Within r²SCAN, Ag2MnSnS4 (#82) is found to have a stiffness coefficient c11 of 69.3 GPa, a stiffness coefficient c12 of 52.8 GPa, a stiffness coefficient c13 of 51.6 GPa, a stiffness coefficient c33 of 67.2 GPa, a stiffness coefficient c44 of 19.0 GPa and a stiffness coefficient c66 of 22.6 GPa. Bi2InTe4 (R-3m) was studied in r2SCAN+rVV10, where its energy cost of exfoliation per unit area (ΔE_exf) equals 20.8 meV/Å², its exfoliation energy E_exf equals 49 meV per atom, its single-layer electronic density of states at the Fermi energy equals 0.47 per eV per atom, its monolayer work function equals 4.77 eV and its vertical distance between the top and bottom atoms of a layer equals 11.28 Å. Within HSE06, a F_N-O_N pair in GaN (gallium nitride) is found to have a net spin moment at charge +3 of 0 μ_B and a net spin moment at charge +1 of 0 μ_B. Within HSE06, MgTe (F-43m) (+0.8% biaxial strain in the (001) plane) is found to have a calculated energy band gap of 3.2 eV. In the lab, unstrained MgTe (F-43m) shows a band gap of 3.67 eV (2 K). P63/mmc Ti2GaN(10-11) on I-42m Cu2CdSiTe4(001) was studied in r2SCAN+rVV10, where its minimum distance across the interface d_min equals 2.51 Å and its interface dipole potential equals -0.31 eV. Within HSE06, cubic perovskite rubidium calcium hydride is found to have a calculated energy band gap of 4.5 eV. BaPd3S4 (#223) was studied in r²SCAN, where its orbital-resolved DOS at E_F for Ba 5d (eV⁻¹ per Ba atom) equals 0.009, its orbital-resolved DOS at E_F for Pd 4d (eV⁻¹ per Pd atom) equals 0.12 and its orbital-resolved DOS at E_F for S 3p (eV⁻¹ per S atom) equals 0.16. Within r²SCAN, MoFeB2 (#38) is found to have a logarithmic volume derivative of the magnetic moment of 1.67 and a modulus of hydrostatic compression of 268 GPa. Within r2SCAN+rVV10, Sc3CuNi2 (#123) is found to have a near-Fermi-level density of states (DOS, window half-width ≈ 0.2 eV) of 0.650 states/eV per atom. La3RhO6 (#148) was studied in r2SCAN with spin–orbit coupling (remark: The undoped crystal's own electrons and holes change the coefficient by 10 μV/K or more up to 10¹⁸ per cm³ at 900 K, and the second set's often at heavier doping and lower temperature too. Those values hang on the gap, and on giving electrons and holes the same relaxation time. r2SCAN usually makes a gap too narrow. HSE06 gives these bands a gap of 3.23 eV; The holes are so heavy that they may hop rather than move in bands, which the calculation assumes), where its ratio of electrical conductivity to relaxation time at 900 K without doping equals 0.00014 ×10¹⁸ per Ω m s. ZnRu2B2 (#127) was studied in HSE06, where its mean atomic volume equals 10 Å3/atom. Within HSE06, GeIr2O6 (#51) is found to have a calculated energy band gap of 0.0 eV. Within PBEsol, TiTa2Ru (#139) is found to have a mean atomic volume of 16 Å3/atom. La2RuAl3 (P63/mmc) was studied in r²SCAN, where its EFG V_zz (La) equals 10.3 ×10²¹ V/m², its La-site field-gradient asymmetry parameter equals 0.00, its magnitude of the La quadrupole coupling constant equals 51.3 MHz, its frequency of the uppermost La NQR line equals 11.0 MHz, its EFG V_zz (Ru) equals 2.84 ×10²¹ V/m² and its Ru-site field-gradient asymmetry parameter equals 0.00. Within r2SCAN with spin–orbit coupling, p-type conduction in hexagonal yttrium fluorosulfide is found to have a thermopower at 600 K for a doping level of 1e+18 cm⁻³ of 636 μV K⁻¹, a thermopower at 600 K for a doping level of 1e+19 cm⁻³ of 438 μV K⁻¹, a thermopower at 600 K for a doping level of 1e+20 cm⁻³ of 251 μV K⁻¹ and a thermopower at 600 K for a doping level of 1e+21 cm⁻³ of 87 μV K⁻¹. MgMnTiS4 (Imma) was studied in r²SCAN, where its plasma energy equals 1.07 eV, its rms band velocity at the Fermi level equals 2.07 ×10⁵ m/s, its ρ_0 × λ equals 97.8 ×10⁻¹⁶ Ω m², its plasma frequency along the direction where it is lowest equals 0.88 eV, its largest principal value of ω_p equals 1.23 eV and its ρ_0λ along the best axis equals 73.2 ×10⁻¹⁶ Ω m².